Simulation summary

Formula, Space group, Case, Method, V/N [Å3/atom], experiment
V3AuAg2S6, P-62m, -, r2SCAN, 17.3, -
CaYSi2, Pmmn, -, r2SCAN+rVV10, 22.4, -
Ti3GeC2 MAX phase, -, -, r2SCAN-L, 12.3, -
PrNa3I6, C2, -, r2SCAN+rVV10, 38.6, -
LaCuInGa2, Imm2, -, PET-MAD-S 1.6 (machine-learned potential), 20.6, -
InMgDy, P-62m, -, r2SCAN, 25.2, -
C2HgN2, I-42d, -, PET-OMAD-S+D3(BJ) (machine-learned potential), 20.1, volume 20.90 Å³/atom (diffraction)
C9H10ClF2NPd, P-1, -, r2SCAN+rVV10, 9.9, "volume 10.46 Å³/atom (110 K, diffraction)"
Mo3VP2, Immm, -, r2SCAN, 13.7, -
CaTiPb2O6, P4mm, -, r2SCAN, 14.1, -
AlCo3MoTa3, P-6m2, -, PBEsol, 14.3, -
Pb3ZnPd4Sr2, P-4m2, -, r2SCAN, 23.8, -
NaAsTe2, R-3m, -, r2SCAN+rVV10, 28.2, -
MgS, F-43m, -, HSE06, 22.7, MgS (Fm-3m): volume 17.61 Å³/atom (diffraction)
Al7CuY2, P4mm, -, r2SCAN, 18.9, -
NdCaKCl6, P-31c, -, r2SCAN+rVV10, 31.4, -
Nd2PbS4, I-42d, -, HSE06, 23.3, -
GaCuPt2Y, I-4m2, -, r2SCAN, 17.8, -
Cu3PdMg4, P4/mmm, -, r2SCAN-L, 15.4, -
GaLuTe3, Cmc21, -, rVV10, 33.9, -
MnAgAtO6, P312, -, r2SCAN, 12.8, -
4H-carborundum, -, initial space group P63mc, LDA, 10.1, SiC (R3m): volume 10.33 Å³/atom (diffraction)
Cs2KInBr4, P2/m, at 1.5 GPa, PBEsol, 37.1, -
Mo2ScB6, P6/mmm, -, r2SCAN, 9.0, -
C7H5IO2, P21, P = 1.5 GPa, HSE06+D3(BJ), 10.7, "C7H5IO2 (P21) at ambient pressure: volume 11.98 Å³/atom (153 K, diffraction)"